Calculated properties

MoTeSe (Cm) by HSE => theoretical band gap 1.29 eV
CuHg2GaTe4 (Cm), on the lattice of CuHg2InTe4 by HSE => theoretical band gap 0.18 eV
W2B (I4/mcm), -1.5% uniaxial strain along [001] by HSE => theoretical band gap 0.00 eV [measured: unstrained W2B (I4/mcm): band gap = 0 eV (a metal, no gap)]
La2Pm3PuN6 (C2/m) by r²SCAN (remark: 4f levels left out) => theoretical band gap 0.00 eV
ZrGe2Si3N8 (Cc) by DD-r2SCANH => theoretical band gap 5.16 eV
Ba6H8S (R-3) by HSE => theoretical band gap 0.00 eV
thortveitite (Sc2Si2O7) (C2/m), -2.4% biaxial strain in the (001) plane by MS1 => theoretical band gap 5.05 eV
AlAsO4 (P3121), +0.75% biaxial strain in the (0001) plane by HSE => theoretical band gap 6.28 eV
NaLuO2 (R-3m) by r2SCANh => theoretical band gap 5.39 eV
Sn3S (Pmm2), +1% biaxial strain in the (001) plane by HSE => theoretical band gap 0.00 eV
PuTe2Se (Cmcm) by HSE => theoretical band gap 0.00 eV
V2Ga3 (C2/m) by HSE12 => theoretical band gap 0.00 eV